Calculated properties

Bi2Ge3O9 (P6_3/m) | r2SCANh | isotropic modulus of rigidity 35.7 GPa | effective isotropic Young modulus Y 86.4 GPa | polycrystalline Poisson's ratio ν 0.209 | C11 111 GPa | C12 14.7 GPa | C13 29.7 GPa
rock-salt KCl | DFT-LDA | isotropic modulus of rigidity 11.8 GPa | effective isotropic Young modulus Y 30.5 GPa | polycrystalline Poisson's ratio ν 0.291 | C11 59.4 GPa | C12 6.8 GPa | C13 6.8 GPa [measured: shear modulus 10.5 GPa (rocksalt), Young's modulus 25 GPa (cubic, polycrystal, 293 K), Poisson's ratio 0.274 (300 K, isotropic average from elastic constants), C11 40.3 GPa (single crystal, 300 K, adiabatic), C12 7.25 GPa (rocksalt)]
NbSe3 (P2_1/m) | vdW-DF-cx | isotropic modulus of rigidity 27.6 GPa | effective isotropic Young modulus Y 69.6 GPa | polycrystalline Poisson's ratio ν 0.258 | C11 59.5 GPa | C12 20.3 GPa | C13 30.0 GPa [measured: Young's modulus 250 GPa (298 K, along chain axis, vibrating reed)]
chalcopyrite CuAlS2 (I-42d) | GGA-PBE | isotropic modulus of rigidity 35.5 GPa | effective isotropic Young modulus Y 92.7 GPa | polycrystalline Poisson's ratio ν 0.307 | C11 108 GPa | C12 63.2 GPa | C13 66.5 GPa
monoclinic Cu2GeS3 | revPBE+D3 | isotropic modulus of rigidity 33.0 GPa | effective isotropic Young modulus Y 87.6 GPa | polycrystalline Poisson's ratio ν 0.329 | C11 142 GPa | C12 62.2 GPa | C13 53.7 GPa
wurtzite GaN | PBE0 | isotropic modulus of rigidity 117 GPa | effective isotropic Young modulus Y 293 GPa | polycrystalline Poisson's ratio ν 0.256 | C11 369 GPa | C12 134 GPa | C13 97.4 GPa [measured: shear modulus 120 GPa (isotropic average), Young's modulus 308 GPa (single crystal), Poisson's ratio 0.183 (298 K), C11 390 GPa (wurtzite), C12 145 GPa (wurtzite), C13 106 GPa (single crystal, 300 K)]
Fe4O5 (Cmcm) | r2SCAN+U | isotropic modulus of rigidity 65.4 GPa | effective isotropic Young modulus Y 176 GPa | polycrystalline Poisson's ratio ν 0.344 | C11 364 GPa | C12 140 GPa | C13 126 GPa
wulfenite (PbMoO4) (I4_1/a) | BEEF-vdW | isotropic modulus of rigidity 22.1 GPa | effective isotropic Young modulus Y 59.1 GPa | polycrystalline Poisson's ratio ν 0.336 | C11 92.2 GPa | C12 54.4 GPa | C13 43.2 GPa [measured: shear modulus 24.45 GPa (298 K, Hill average from single-crystal elastic constants, ultrasonic pulse), Young's modulus 66 GPa, Poisson's ratio 0.35, C11 108 GPa (experiment of Gabrielyan 1975), C12 68.3 GPa (single crystal), C13 53 GPa (ultrasound velocities)]
α-Zr | RPBE | isotropic modulus of rigidity 36.3 GPa | effective isotropic Young modulus Y 95.9 GPa | polycrystalline Poisson's ratio ν 0.321 | C11 142 GPa | C12 59.0 GPa | C13 61.3 GPa [measured: shear modulus 35.2 GPa (298 K), Young's modulus 90 GPa, Poisson's ratio 0.35 (α), C11 143.5 GPa (alpha, hcp, single crystal, 292.85 K, adiabatic), C12 72.8 GPa (single crystal, ultrasonic), C13 65.3 GPa (single crystal, ultrasonic)]
rock-salt RbI | vdW-DF3-opt2 | isotropic modulus of rigidity 5.87 GPa | effective isotropic Young modulus Y 15.2 GPa | polycrystalline Poisson's ratio ν 0.296 | C11 33.1 GPa | C12 2.1 GPa | C13 2.1 GPa [measured: shear modulus 4.9 GPa (polycrystal, 298 K), Young's modulus 13 GPa (polycrystal, 298 K), Poisson's ratio 0.303 (isotropic average of measured elastic constants), C11 25.73 GPa (300 K), C12 3.776 GPa (300 K)]
bixbyite Sc2O3 | vdW-DF3-opt2 | isotropic modulus of rigidity 82.6 GPa | effective isotropic Young modulus Y 214 GPa | polycrystalline Poisson's ratio ν 0.298 | C11 276 GPa | C12 127 GPa | C13 127 GPa [measured: shear modulus 90.52 GPa (sonic resonance), Young's modulus 220 GPa (cubic, 293 K), Poisson's ratio 0.288 (polycrystal, 99.8% dense, ultrasonic pulse-echo)]
Bi2MnTe4 (R-3m) | GGA-PBEsol | isotropic modulus of rigidity 20.5 GPa | effective isotropic Young modulus Y 51.5 GPa | polycrystalline Poisson's ratio ν 0.256 | C11 69.6 GPa | C12 22.5 GPa | C13 24.3 GPa
β-NaBH4 (P4_2/nmc) | HSE06+D3 | isotropic modulus of rigidity 13.9 GPa | effective isotropic Young modulus Y 35.0 GPa | polycrystalline Poisson's ratio ν 0.263
Ba4Ru3O10 (Cmce) | BEEF-vdW | isotropic modulus of rigidity 41.4 GPa | effective isotropic Young modulus Y 108 GPa | polycrystalline Poisson's ratio ν 0.306 | C11 159 GPa | C12 67.7 GPa | C13 55.4 GPa
Nb2AlC MAX phase | RPBE | isotropic modulus of rigidity 112 GPa | effective isotropic Young modulus Y 275 GPa | polycrystalline Poisson's ratio ν 0.226 | C11 303 GPa | C12 86.1 GPa | C13 111 GPa [measured: shear modulus 117 GPa (polycrystal, ultrasonic speeds of sound), Young's modulus 294 GPa (polycrystal), Poisson's ratio 0.21 (polycrystal, ultrasonic speeds of sound)]
Cu (Fm-3m) | MS2 | isotropic modulus of rigidity 61.4 GPa | effective isotropic Young modulus Y 164 GPa | polycrystalline Poisson's ratio ν 0.337 | C11 210 GPa | C12 147 GPa | C13 147 GPa [measured: shear modulus 48.3 GPa (293 K, 99.9% purity), Young's modulus 117 GPa (bulk material), Poisson's ratio 0.33 (polycrystal, cast), C11 169 GPa (fcc), C12 121 GPa (fcc, single crystal, 298 K)]